crystal & symmetry & theory & result & lab value \\
\hline
lithium nitridoferrate(III) (Li3FeN2) & Ibam & DFT (r2SCAN) & isochoric molar heat capacity at 50 K 5.4 J/(mol K); isochoric molar heat capacity at 100 K 27.0 J/(mol K); isochoric molar heat capacity at 200 K 78.0 J/(mol K); isochoric molar heat capacity at 298 K 107.4 J/(mol K); isochoric molar heat capacity at 600 K 136.8 J/(mol K); isochoric molar heat capacity at 1000 K 145.2 J/(mol K) & heat capacity = 124.1 J/(mol K) (powder, 300 K, measured heat capacity) \\
Ag1 Zr3 & Fm-3m & a learned potential, harmonic, on a structure that the potential relaxed and DFT didn't & MLIP ratio of the top to the bottom of the first phonon gap (1 if gapless) 1; ZPE (MLIP) 22.0 meV atom⁻¹; vibrational entropy at 298 K by a learned potential 164.0 J/(mol K) & - \\
Co3Ni4Rh2 & C2/m & DFT (r2SCAN) & energy above the convex hull 20 meV atom⁻¹; atomisation energy per atom 4.85 eV/atom; total DOS at the Fermi energy 0.83 per eV per atom; γ_bare 17.55 mJ/(mol K²); density 9.90 g/cm³ & - \\
Sr3Cu2O5 & Immm & DFT (r2SCAN) & entropy of lattice vibrations at 50 K 13 J/(mol K); entropy of lattice vibrations at 100 K 59 J/(mol K); entropy of lattice vibrations at 200 K 160 J/(mol K); entropy of lattice vibrations at 298 K 240 J/(mol K); entropy of lattice vibrations at 600 K 400 J/(mol K); entropy of lattice vibrations at 1000 K 524 J/(mol K) & - \\